At the r²SCAN+rVV10 level, a sheet of MnGeCl4 (space group C2/m) (2 layers) shows a cleaving energy of 0.21 J m⁻².

According to r²SCAN+rVV10, Nb (110) [Im-3m] on top of Mg2NF (001) [I4_1/amd], fit 4 (remark: this method failed a lab check: work of separation) has an ideal work of separation of 1.37 J m⁻².

At the r²SCAN level, YNi4Zn (space group #216) shows a bare intraband plasma frequency ħω_p of 3.78 eV, a lowest plasmon energy of 10.06 eV, a plasmonic quality factor −ε1/ε2 at 633 nm of 0.67, a solar absorptance of an opaque sample of 37 %, a daylight transmission at 10 nm thickness of 29 % and an average interband ε₂ between 800 and 2500 nm of 54.

According to r²SCAN + spin-orbit coupling, Sc5CoIr4 (space group #123) has a Co orbital moment for magnetization along the c axis of 0.040 μ_B and a cobalt orbital moment m_orb for S ∥ a of 0.038 μ_B.

According to r²SCAN, YCuSnSe3 (space group #63) has a first-neighbor distance r(Cu–Se) of 2.44 angstrom, a first-neighbor distance r(Y–Se) of 2.86 angstrom and a first-neighbor distance r(Sn–Se) of 3.06 angstrom.

According to r²SCAN, Al2PAs (space group #166) has a bulk modulus K of 75 GPa.

According to HSE06, a (0001)-oriented C40 TiSi2 surface (space group #180) (t_film = 4.4 Å) has an E_vac − EF of 3.88 eV. In the lab, TiSi2 (Fddd) shows a work function of 3.95 eV.

At the r²SCAN+rVV10 level, Rb2PtTe2 (space group #71) shows a Bader volume averaged over Rb sites of 29.2 Å3, a Bader volume averaged over Pt sites of 28.9 Å3 and a Bader volume averaged over Te sites of 42.2 Å3.

According to r²SCAN, a (1 0 1)-oriented TaNi3Pt4 surface (space group #139) (top layer Ni, then Pt, Ni, Pt and Ni) has an E_vac − EF of 4.63 eV.

According to r²SCAN, MgMnRhPt (space group #216) has a bulk modulus K of 154 GPa.

According to r²SCAN, La2Au3Zn4In (space group #115) has an In quadrupolar coupling constant CQ (absolute value) of 213 MHz and a position of the highest-frequency peak in the indium NQR spectrum of 35.5 MHz.

At the r²SCAN level, a (1 1 0)-oriented V3Fe surface (space group #223) (top layer half a plane of V, then V and Fe) shows a tensile surface stress τ averaged over in-plane directions of 0.8 N/m.

At the LDA (VWN) level, WCo2Pt (space group I-4m2) (no spin) shows a density of states within about 0.4 eV of the Fermi energy of 1.231 states/eV per atom.

According to r²SCAN, KRbMg2Bi2 (space group P4mm) (remark: doubtful) has a directionally averaged hole effective mass (harmonic mean) of 0.461 m0.

At the r²SCAN level, PdPtBi (space group #12) (remark: metallic, and in good metals electrons carry most of the heat) shows a Pugh's ratio B/G of 3.48, a longitudinal sound velocity of 2.97 km/s, a transverse elastic wave velocity vt of 1.36 km/s, a Debye sound velocity vD of 1.53 km/s, a Debye temperature θD of 167 K and a κ_min of 0.42 W/m-K.

At the r²SCAN level, kagome CoSn shows a calculated energy band gap of 0.00 eV. In experiments on CoSn (P6/mmm), the band gap is 0 eV (metallic, no gap).

At the r²SCAN level, AgZrSnS4 (space group Imma) shows a bulk modulus K of 66 GPa.

According to r²SCAN, Sc3N (space group #167) (remark: doubtful) has an ab-plane electron-phonon resistivity at 300 K of 146.3 uOhm cm, a phonon-induced electrical resistivity in the c direction at 300 K of 58.49 uOhm cm, a total EPC strength λ of 0.343 and an electron MFP at 300 K of 2.315 nm.

According to HSE06, PuBr2F4 (space group #2) has a calculated band gap in one spin channel of 1.93 eV.

According to r²SCAN, calcite-type ScBO3 has a mh* (ab plane) of 2.2 m0 and a hole effective mass along the c axis of 4.9 m0.

According to r²SCAN+U, ZnFe2O4 (space group R3m) has a NV (300 K) of 7.4e+19 cm^-3, a splitting between the top valence band and the next same-spin band of 0.14 eV and an energy separation between the spin-up and spin-down valence-band maxima of 0.14 eV.

At the PBEsol level, LiZn2ScSe4 (space group #121) (under 1 GPa) shows a total (electronic + ionic) dielectric constant of 9.5.

At the r²SCAN+rVV10 level, NbRuSb (100) [F-43m] on top of ZnIn2Te4 (100) [I-4] shows an ideal work of separation of 1.24 J m⁻², a d_min (film–substrate) of 2.73 angstrom and a potential step due to the interface dipole of -1.16 eV.

According to r²SCAN+rVV10, a (0 1 0)-oriented PbSnS2 surface (space group #31) has a γ_surf of 0.26 J m⁻².